Simulation summary

With r²SCAN, we obtain for Gd$_4$BC$_2$Br$_3$ in P2$_1$/m an intraband plasma frequency of 1.85 eV, a square root of the mean-square Fermi velocity of 3.90 ×10⁵ m/s, an interconnect figure of merit ρλ of 59.2 ×10⁻¹⁶ Ω m², a plasma frequency along the direction where it is lowest of 0.44 eV, a maximum Drude plasma frequency of 2.52 eV and a ρ × λ (best axis) of 31.1 ×10⁻¹⁶ Ω m².
Calculations on CaLaAg$_4$Si$_4$ in P4/mmm with r²SCAN yield a mean Bader basin volume V$_{Bader}$ of Ca of 13.9 Å³, a mean Bader basin volume V$_{Bader}$ of La of 21.8 Å³, a mean Bader basin volume V$_{Bader}$ of Ag of 19.9 Å³ and a mean Bader basin volume V$_{Bader}$ of Si of 19.6 Å³.
Calculations on BaAg$_2$S$_2$ in P-3m1 with r2SCAN+rVV10 yield a mass density of 5.86 g/cm^3, an energy relative to competing phases of 15 meV per atom and an atomization energy per atom of 4.00 eV atom⁻¹.
With r2SCAN+rVV10, we obtain for amorphous Si–N–H (74 at.% Si, 17 at.% N and 9 at.% H, density 2.413 g/cm³) (remark: a learned potential made the glass) an amorphous limit of thermal conductivity (Cahill–Pohl) at 300 K of 1.2 W/(m K), a Cahill-Pohl minimum thermal conductivity at high temperature of 1.5 W/(m K), a longitudinal speed of sound of 7.86 km s⁻¹ and a S-wave velocity of 4.52 km s⁻¹.
Calculations on Sb on Sn's site in MgIn2SnAs4 in I-42m (in the growth that favours it most) with r2SCAN+rVV10 with HSE06 band edges yield a defect formation energy at mid-gap of 0.54 eV.
With HSE, we obtain for CsScUS$_5$ in Cmcm a calculated band-gap energy of 2.4 eV.
Calculations on Ti2Pt2Au in P4/mbm with r²SCAN yield a colour parameter L* of 78, an a* of -3, a yellowness (b*) of 8 and a CIELAB chroma C* of 9.
Calculations on an interstitial hydrogen atom in Aurivillius-phase SrBi$_2$Ta$_2$O$_9$ in Cmc2$_1$ (in the growth that favours it most) with r2SCAN with HSE06 band edges (remark: further charges may be stable) yield a defect formation energy at mid-gap of -0.21 eV.
Calculations on SrNiRhSi$_2$ in I-4m2 with r²SCAN yield a minimum nickel–silicon bond distance d$_{min}$ of 2.36 Å, a minimum rhodium–silicon bond distance d$_{min}$ of 2.36 Å and a minimum strontium–silicon bond distance d$_{min}$ of 3.22 Å.
Calculations on Cs$_2$Mo$_3$O$_{10}$ in C2/c with r²SCAN yield a bulk modulus K of 21 GPa.
Calculations on Na$_2$ZnCl$_2$F$_2$ in C2/m with r²SCAN yield a minimum zinc–fluorine bond distance d$_{min}$ of 1.93 Å, a minimum sodium–fluorine bond distance d$_{min}$ of 2.26 Å and a minimum zinc–chlorine bond distance d$_{min}$ of 2.53 Å.
With r2SCAN + SOC, we obtain for Fe3Au4 in I4/mmm a magnetocrystalline anisotropy energy per unit volume of 1.34 MJ/m³, a magneto-crystalline anisotropy energy E$_{MCA}$ of 0.30 meV per magnetic atom, an anisotropy field of 3.4 T, a magnetic hardness parameter κ of 1.30, an upper limit of the energy product of 198 kJ/m³ and a spin magnetization μ₀M of 1.00 T.
Calculations on Ba$_2$CaAu$_3$Bi$_4$ in P-4m2 with r2SCAN+rVV10 yield a Ba 5d partial density of states at the Fermi level per eV per Ba atom of 0.12, a Ca 3d partial density of states at the Fermi level per eV per Ca atom of 0.051, an Au 5d partial density of states at the Fermi level per eV per Au atom of 0.047, a Bi 6s partial density of states at the Fermi level per eV per Bi atom of 0.019 and a Bi 6p partial density of states at the Fermi level per eV per Bi atom of 0.20.
With r2SCAN+rVV10, we obtain for a film of AlB2-type YSi$_2$(10-10) on tetragonal Cs$_2$HgO$_2$(001) (remark: this method failed a lab check: work of separation) a work of separation W$_{sep}$ of 0.26 J m⁻².
With r2SCAN shifted to the HSE06 gap, we obtain for Ba$_2$Ga$_2$O$_5$ in Imma an index of refraction for a-polarized light (589 nm) of 2.02, a refractive index along the b axis at 589 nm of 2.07 and a real part of the refractive index for E ∥ c at 589 nm of 2.03.
Calculations on Rh$_6$Cu$_3$SnSi$_2$ in Immm with r²SCAN yield a cell volume per atom of 13 Å³ per atom.
When NaPTeO5 (P-1) is measured, the band gap is 3.83 eV (powder, 298 K, UV-vis-NIR diffuse reflectance). With r2SCAN+rVV10, we obtain for NaPTeO$_5$ in P-1 a calculated band-gap energy of 4.2 eV.
With r²SCAN, we obtain for K$_2$ZnSb(SH)S$_3$ in P-1 an elastic modulus c$_{24}$ of -0.8 GPa, an elastic modulus c$_{25}$ of -0.1 GPa, an elastic modulus c$_{26}$ of -1.8 GPa, an elastic modulus c$_{34}$ of 1.0 GPa, an elastic modulus c$_{35}$ of 0.8 GPa and an elastic modulus c$_{36}$ of -0.2 GPa.
With HSE, we obtain for Ba$_2$SeS (10-17) in R-3m (outermost layer a half layer of S, subsurface Ba, from the bulk band edges) an E$_{vac}$ − E$_{VBM}$ of 5.1 eV.
Calculations on Ti$_2$NbC$_2$ (101) in C2/c (outermost layer Ti$_2$NbC$_2$, subsurface Ti$_2$NbC$_2$) with r²SCAN yield a workfunction of 3.3 eV.
Calculations on LaCoZnGa$_2$ in P4/mmm with r²SCAN yield a d(log moment)/d(log volume) of 2.68 and a bulk modulus of 87.8 GPa.
Calculations on cubic Rb$_2$O(111) on cubic InP(111)A, coincidence cell 3 with r2SCAN+rVV10 with HSE06 band edges yield a valence-band edge of Rb$_2$O above that of InP of 0.122 eV and a conduction-band edge of Rb$_2$O above that of InP of 1.49 eV.
Calculations on CaSc$_2$ZrO$_6$ in R3 (at 2.5 GPa) with HSE yield a calculated direct band gap of 6.194 eV.
With r2SCAN + SOC, we obtain for n-type carriers in CsNa$_2$Cl$_3$·2H$_2$O in C2/c a Seebeck coefficient α for a doping density of 1e+18/cm³ at 900 K of -528 uV/K, a Seebeck coefficient α for a doping density of 1e+19/cm³ at 900 K of -332 uV/K and a Seebeck coefficient α for a doping density of 1e+20/cm³ at 900 K of -150 uV/K.
Calculations on C$_{16}$H$_{20}$CuN$_4$O$_6$ in P-1 with r2SCAN+rVV10 yield a carbon 2p occupation number per atom of 2.7, a band center ε_2p − E$_{VBM}$ of occupied C states of -5.38 eV, an oxygen 2p occupation number per atom of 4.8 and a band center ε_2p − E$_{VBM}$ of occupied O states of -3.86 eV.
Calculations on Zr$_6$Ni$_7$Al$_{16}$ in Fm-3m with r²SCAN yield a principal EFG component V$_{zz}$ at the Zr site of 4.86 ×10²¹ V/m², an asymmetry parameter of the electric field gradient at Zr of 0.00, a magnitude of the Zr quadrupole coupling constant of 20.7 MHz and a highest zero-field quadrupole resonance frequency of the Zr nuclei of 6.21 MHz.
Calculations on Hf$_2$ZrNi$_2$Rh$_2$As$_4$ in Pm with r²SCAN yield a density of electronic states at ε$_F$ of 0.64 per eV per atom.
Calculations on Rb3GdI6 in C2 with HSE yield a calculated band-gap energy of 4.3 eV.
With OFR2, we obtain for GePb2C2Sn in I-4m2 a density of states within about 0.2 eV of the Fermi energy of 0.425 states/eV per atom.
With r²SCAN, we obtain for Ti$_2$N in R-3m a density of electronic states at ε$_F$ of 0.41 per eV per atom.
Calculations on Sc5HfAu6 in Immm with r²SCAN yield a calculated band-gap energy of 0.0 eV.
Calculations on La$_5$P$_4$Te in Immm with r2SCAN+rVV10 yield an intensity reflection coefficient at 450 nm of 30 %, an intensity reflection coefficient at 550 nm of 32 %, an intensity reflection coefficient at 633 nm of 32 % and an intensity reflection coefficient at 650 nm of 32 %.